First-principles data

Formula  Symmetry  System  experiment  Functional  Remark  Result
Ba$_8$Sb$_4$H$_2$O  No. 139  -  -  r2SCAN+rVV10  -  band-gap shift per unit pressure -46.3 meV/GPa; calculated band gap volume deformation potential 1.70 eV; calculated change in the smallest direct energy gap per unit volumetric strain 1.70 eV; modulus of hydrostatic compression 36.6 GPa
PtAu2Zn3  P4/mmm  on the lattice of NiAu2Zn3  -  SevenNet-0 (machine-learned potential)  -  lowest zone-centre optic mode frequency (negative when imaginary) 36.25 cm^-1
LaMn$_2$CmO$_6$  No. 26  -  -  HSE  -  calculated band gap E$_g$ 1.45 eV
Sr$_3$GeN$_3$  No. 148  -  -  GGA-PBEsol  -  B$_0$ 69 GPa
4H-SiC  P63mc  Cl on C's site next to P on C's site  -  r²SCAN  -  binding energy E$_b$ (Cl$_{C}^{2+}$ + P$_{C}^{+}$ -> (Cl$_{C}$–P$_{C}$)$^{3+}$, isolated defects minus complex) -0.82 eV; binding energy E$_b$ (Cl$_{C}^{+}$ + P$_{C}^{+}$ -> (Cl$_{C}$–P$_{C}$)$^{2+}$, isolated defects minus complex) -0.34 eV; binding energy E$_b$ (Cl$_{C}^{0}$ + P$_{C}^{+}$ -> (Cl$_{C}$–P$_{C}$)$^{+}$, isolated defects minus complex) -0.19 eV; binding energy E$_b$ (Cl$_{C}^{-}$ + P$_{C}^{+}$ -> (Cl$_{C}$–P$_{C}$)$^{0}$, isolated defects minus complex) 0.13 eV
Ba$_3$Mo$_2$As$_4$  No. 2  -  -  r²SCAN  -  calculated band gap E$_g$ 0.00 eV
TaPd  P4/nmm  +1.6% uniaxial strain along [100], other dimensions held  -  SCAN  -  electronic density of states near the Fermi level (within about 0.2 eV) 0.504 states/eV per atom; ⟨v$_F$⟩ 4.904 10⁵ m/s; strain energy E$_s$ 3.452 meV atom⁻¹; uniaxial stress σ (positive in tension) 4.328 GPa
6H-zinc sulphide  -  Cu substitutional on Zn, site 2b at 1/3 2/3 0.83, in the growth that favours it most  -  r2SCAN with HSE06 band edges  further charges may be stable  energy of formation for net charge 0 with the electron chemical potential at the VBM 0.57 eV; energy of formation for net charge -1 with the electron chemical potential at the VBM 1.73 eV
barium hexafluorozirconate  No. 225  -  BaZrF6 (Cmme): volume = 15.02 Å³/atom (293 K, diffraction)  r²SCAN  -  volume 24.5 Å^3/atom
NbNiGe  Pnma  (100) surface, 12.5 Å film  -  GGA-PBEsol  -  E$_{vac}$ − E$_F$ 4.80 eV
TbZrSb  No. 139  (001) facet, Tb termination above Sb  -  r2SCAN+rVV10  -  E$_{vac}$ − E$_F$ 2.55 eV
beta-calcium nitride  -  (0001) facet, N termination above 3 Ca, from the bulk band edges  -  r²SCAN  -  surface electron affinity (EA) 1.51 eV
CuMoO3F2  P21/m  at 300 K  -  r²SCAN  -  lattice thermal conductivity 3.1 W/mK; lattice contribution to thermal conductivity in the isotopically pure limit 3.1 W/mK; phonon thermal conductivity κ$_{ph}$ in grains of size 100 nm 2.8 W/mK; lattice thermal diffusivity 1.2 mm²/s; volumetric heat capacity at constant volume 2.54 MJ/(m³ K); heat-capacity-weighted anharmonic linewidth-to-frequency ratio in percent 4.4
Ta8W  I4/mmm  -  -  r²SCAN  -  400–700 nm absorption cross section per volume of a sphere in water in the small-particle limit 17 μm²/μm³; 700–1350 nm absorption cross section per volume of a sphere in water in the small-particle limit 4.9 μm²/μm³
Sc$_3$SnO  No. 127  -  -  r²SCAN  -  average linear coefficient of thermal expansion (CTE) at 100 K 5.5 ppm/K; average linear coefficient of thermal expansion (CTE) at 200 K 9.2 ppm/K; average linear coefficient of thermal expansion (CTE) at 400 K 11.0 ppm/K; average linear coefficient of thermal expansion (CTE) at 500 K 11.3 ppm/K; average linear coefficient of thermal expansion (CTE) at 700 K 11.5 ppm/K
SrCu$_2$O$_2$  No. 141  +2% biaxial strain in the (100) plane  -  r²SCAN  doubtful: two programs disagree under PBEsol  m$_e$* 1.29 m_e
TaHfV$_2$N$_4$  No. 25  -  -  GGA-PBEsol  -  lowest zone-centre optic mode frequency (negative when imaginary) 147.3 cm^-1; dimensionless electron–phonon coupling λ$_{el}$-ph 0.297; electron mean free path at 300 K 4.274 nm
YHf  No. 187  -  -  r²SCAN  -  interband contribution to ε$_2$ at 0.5 eV 85; interband contribution to ε$_2$ at 0.75 eV 29; interband contribution to ε$_2$ at 1 eV 22; interband contribution to ε$_2$ at 1.25 eV 21; interband contribution to ε$_2$ at 1.5 eV 22; interband contribution to ε$_2$ at 2 eV 25
Rh$_2$ZrS$_5$  No. 2  -  -  r2SCAN+rVV10  -  ΔE$_f$ -0.88 eV/atom
Ba$_2$CaUO$_6$  No. 12  F substitutional on O, site 4i at 0.27 0 0.19, in the growth that favours it most  -  r2SCAN with HSE06 band edges  -  E$_{form}$ (E$_F$ at midgap) -0.42 eV
Zn2SnGeN4  I-4  -  -  r²SCAN  -  stiffness coefficient c$_{11}$ 229 GPa; stiffness coefficient c$_{12}$ 132 GPa; stiffness coefficient c$_{13}$ 138 GPa; stiffness coefficient c$_{33}$ 239 GPa; stiffness coefficient c$_{44}$ 122 GPa; stiffness coefficient c$_{66}$ 117 GPa
La$_3$Nb$_2$N$_6$  No. 139  -  -  r²SCAN  metallic, and in good metals electrons carry most of the heat  K/G 1.99; compressional wave velocity 6.37 km s⁻¹; shear wave velocity 3.50 km s⁻¹; mean sound velocity v$_m$ 3.90 km s⁻¹; Debye temperature T$_D$ 468 K; amorphous limit of the lattice thermal conductivity 1.2 W/mK
NbRhSn  F-43m  at 300 K  -  r²SCAN  -  lattice thermal conductivity 18 W/mK; lattice contribution to thermal conductivity in the isotopically pure limit 18 W/mK; phonon thermal conductivity κ$_{ph}$ in grains of size 100 nm 9.5 W/mK; lattice thermal diffusivity 9.0 mm²/s; volumetric heat capacity at constant volume 1.99 MJ/(m³ K); heat-capacity-weighted anharmonic linewidth-to-frequency ratio in percent 0.47
FeNiRh$_6$  No. 123  -  -  r2SCAN+SOC  -  m$_L$(Ni) with spins along the c direction 0.061 μB; μ$_{orb}$ of Ni (spins ∥ a) 0.067 μB
BaAuZnGa$_2$  No. 119  -  -  r²SCAN  -  g(E$_F$) 0.56 per eV per atom
BaPb$_2$TeSe$_2$  No. 164  -  -  DD-r2SCANH with spin-orbit coupling  -  bandgap difference (lowest direct − fundamental, DD-r2SCANH) 0.00 eV
ZrNb$_3$C$_4$  No. 166  Si substitutional on C (next to 3 Nb and 3 Zr), 1 in 16  -  BEEF-vdW  doubtful: it includes the strain energy of another functional's geometry  ΔE$_{sub}$ 3.08 eV
Na$_2$Pb$_3$ThS$_6$  No. 12  -  -  r2SCAN+rVV10  -  m*$_h$ (15° off [101]) 0.36 m_e; m*$_h$ (16° off [10$\bar{1}$]) 0.67 m_e; hole effective mass along [010] 0.88 m_e
Sc$_6$MoO$_{12}$  No. 148  (11$\bar{2}$0) facet, Sc termination above O, O, Sc and O, from the bulk band edges  -  r²SCAN  -  surface electron affinity (EA) 2.44 eV
nickel dichromate  No. 148  -  -  r2SCAN+U+rVV10  the magnetic order is undecided  largest site-resolved magnetic moment 1.66 μB; magnetization 0.16 T; min(E$_{non}$-FM) − E$_{FM}$ -0.2 meV per magnetic atom
T2-MgAl2C2  P-3m1  -  -  r2SCAN+SOC  -  r2SCAN+SOC band gap 2.12 eV
PbTiTeO6  P-31c  -  -  r2SCAN shifted to the HSE06 gap  -  n(0) 2.11; ε$_{inf}$ 4.45; index of refraction n for 589 nm light 2.18; long-wavelength refractive-index anisotropy 0.047; birefringence at a wavelength of 589 nm 0.044; threshold energy for direct absorption of 1 per micrometer 3.90 eV